Calculated properties

1. BeCdSSe (P3m1, no. 156): GGA-PBEsol softest optical mode frequency at q = 0 (negative if unstable) 72.51 1/cm, average linear CTE at 300 K 7.038 ×10⁻⁶ K⁻¹, α_⊥c(300 K) 11.37 ×10⁻⁶ K⁻¹, α_c at 300 K -1.633 ×10⁻⁶ K⁻¹, Grüneisen constant γ at 300 K 0.712, isobaric heat capacity C_p at T = 300 K 89.32 J/(mol K)
2. low-temperature Ir2LaSi2: PET-OMAD-S (machine-learned potential) softest optical mode frequency at q = 0 (negative if unstable) 105.7 1/cm, average linear CTE at 300 K 4.393 ×10⁻⁶ K⁻¹, Grüneisen constant γ at 300 K 0.921, isobaric heat capacity C_p at T = 300 K 112.85 J/(mol K), S(298.15 K) 150.45 J/(mol K)
3. AlAg (P-3m1, no. 164): PET-OMAD-S (machine-learned potential) softest optical mode frequency at q = 0 (negative if unstable) 50.10 1/cm, average linear CTE at 300 K 21.02 ×10⁻⁶ K⁻¹, α_⊥c(300 K) 38.02 ×10⁻⁶ K⁻¹, α_c at 300 K -12.98 ×10⁻⁶ K⁻¹, Grüneisen constant γ at 300 K 2.588, isobaric heat capacity C_p at T = 300 K 49.44 J/(mol K)
4. Heusler MgNi2In (Fm-3m): PET-OMAD-S (machine-learned potential) softest optical mode frequency at q = 0 (negative if unstable) 132.7 1/cm, average linear CTE at 300 K 15.81 ×10⁻⁶ K⁻¹, Grüneisen constant γ at 300 K 1.986, isobaric heat capacity C_p at T = 300 K 96.00 J/(mol K), S(298.15 K) 131.68 J/(mol K)
5. hexagonal-diamond Ge (P6_3/mmc, no. 194), pressure: 3 GPa: PET-OMAD-S (machine-learned potential) softest optical mode frequency at q = 0 (negative if unstable) 51.40 1/cm, average linear CTE at 300 K 1.233 ×10⁻⁶ K⁻¹, α_⊥c(300 K) 2.779 ×10⁻⁶ K⁻¹, α_c at 300 K -1.858 ×10⁻⁶ K⁻¹, Grüneisen constant γ at 300 K 0.167, isobaric heat capacity C_p at T = 300 K 23.02 J/(mol K); vs measured: Ge (Fd-3m) at ambient pressure: linear thermal expansion coefficient = 6.1 10⁻⁶/K (273 to 373 K); Ge (cubic, Fd-3m) at ambient pressure: linear thermal expansion coefficient = 6.1 10⁻⁶/K; Ge (diamond cubic, Fd-3m) at ambient pressure: linear thermal expansion coefficient = 5.75 10⁻⁶/K (298 K), heat capacity = 23.3 J/(mol K) (300 K); Ge (diamond, Fd-3m) at ambient pressure: Grüneisen parameter = 0.77
6. half-Heusler NiTiSi: PET-OMAD-S (machine-learned potential) softest optical mode frequency at q = 0 (negative if unstable) 302.6 1/cm, average linear CTE at 300 K 7.501 ×10⁻⁶ K⁻¹, Grüneisen constant γ at 300 K 1.368, isobaric heat capacity C_p at T = 300 K 65.43 J/(mol K), S(298.15 K) 65.28 J/(mol K)
7. Cu3Au-type Ag3Au: PET-OMAD-S (machine-learned potential) softest optical mode frequency at q = 0 (negative if unstable) 104.0 1/cm, average linear CTE at 300 K 15.48 ×10⁻⁶ K⁻¹, Grüneisen constant γ at 300 K 2.353, isobaric heat capacity C_p at T = 300 K 100.36 J/(mol K), S(298.15 K) 167.52 J/(mol K)
8. C15 LuRh2 (Fd-3m): GGA-PBEsol softest optical mode frequency at q = 0 (negative if unstable) 54.37 1/cm, average linear CTE at 300 K 8.668 ×10⁻⁶ K⁻¹, Grüneisen constant γ at 300 K 1.979, isobaric heat capacity C_p at T = 300 K 74.16 J/(mol K), S(298.15 K) 115.41 J/(mol K)
9. nickeline (NiAs) (P63/mmc), at 4 GPa: GGA-PBEsol softest optical mode frequency at q = 0 (negative if unstable) 124.3 1/cm, average linear CTE at 300 K 10.59 ×10⁻⁶ K⁻¹, Grüneisen constant γ at 300 K 1.896, isobaric heat capacity C_p at T = 300 K 48.22 J/(mol K), S(298.15 K) 64.38 J/(mol K); vs measured: NiAs (P63/mmc) at ambient pressure: standard entropy = 45.38 J/(mol K) (single crystal, 298.15 K)
10. AuCu3-type Ga3Sc: GGA-PBEsol softest optical mode frequency at q = 0 (negative if unstable) 135.4 1/cm, average linear CTE at 300 K 17.55 ×10⁻⁶ K⁻¹, Grüneisen constant γ at 300 K 1.854, isobaric heat capacity C_p at T = 300 K 98.72 J/(mol K), S(298.15 K) 139.72 J/(mol K)
11. BaZn2Si2 (I4/mmm): GGA-PBEsol softest optical mode frequency at q = 0 (negative if unstable) 74.87 1/cm, average linear CTE at 300 K 14.29 ×10⁻⁶ K⁻¹, Grüneisen constant γ at 300 K 1.543, isobaric heat capacity C_p at T = 300 K 119.55 J/(mol K), S(298.15 K) 169.70 J/(mol K)
12. chalcopyrite AgGaSe2 (I-42d): GGA-PBEsol softest optical mode frequency at q = 0 (negative if unstable) 26.04 1/cm, average linear CTE at 300 K 4.748 ×10⁻⁶ K⁻¹, Grüneisen constant γ at 300 K 0.528, isobaric heat capacity C_p at T = 300 K 95.44 J/(mol K), S(298.15 K) 162.84 J/(mol K); vs measured: linear thermal expansion coefficient = 7.1 10⁻⁶/K (300 K), standard entropy = 159.6 J/(mol K) (298 K, EMF)
13. AlB2-type YB2, pressure: 12 GPa: GGA-PBEsol softest optical mode frequency at q = 0 (negative if unstable) 383.6 1/cm, average linear CTE at 300 K 4.045 ×10⁻⁶ K⁻¹, α_⊥c(300 K) 3.133 ×10⁻⁶ K⁻¹, α_c at 300 K 5.869 ×10⁻⁶ K⁻¹, Grüneisen constant γ at 300 K 1.006, isobaric heat capacity C_p at T = 300 K 52.14 J/(mol K); vs measured: YB2 (P6/mmm) at ambient pressure: linear thermal expansion coefficient = 8.5 10⁻⁶/K (along c, 300 to 900 K), linear thermal expansion coefficient = 9.4 10⁻⁶/K (in the basal plane, 300 to 900 K)
14. PdSb2 (Pa-3): PET-OMAD-S (machine-learned potential) softest optical mode frequency at q = 0 (negative if unstable) 65.91 1/cm, average linear CTE at 300 K 10.50 ×10⁻⁶ K⁻¹, Grüneisen constant γ at 300 K 1.688, isobaric heat capacity C_p at T = 300 K 73.20 J/(mol K), S(298.15 K) 115.17 J/(mol K)
15. AlB2-type ScB2: PET-OMAD-S (machine-learned potential) softest optical mode frequency at q = 0 (negative if unstable) 414.0 1/cm, average linear CTE at 300 K 5.590 ×10⁻⁶ K⁻¹, α_⊥c(300 K) 1.681 ×10⁻⁶ K⁻¹, α_c at 300 K 13.41 ×10⁻⁶ K⁻¹, Grüneisen constant γ at 300 K 1.063, isobaric heat capacity C_p at T = 300 K 49.50 J/(mol K); vs measured: linear thermal expansion coefficient = 7.1 10⁻⁶/K (293 to 873 K, average over directions), linear thermal expansion coefficient = 7.6 10⁻⁶/K (AlB2 type, along c, 293 to 873 K, X-ray diffraction)
16. L21 AlCu2Zr: PET-OMAD-S (machine-learned potential) softest optical mode frequency at q = 0 (negative if unstable) 128.5 1/cm, average linear CTE at 300 K 13.03 ×10⁻⁶ K⁻¹, Grüneisen constant γ at 300 K 1.876, isobaric heat capacity C_p at T = 300 K 95.76 J/(mol K), S(298.15 K) 136.00 J/(mol K)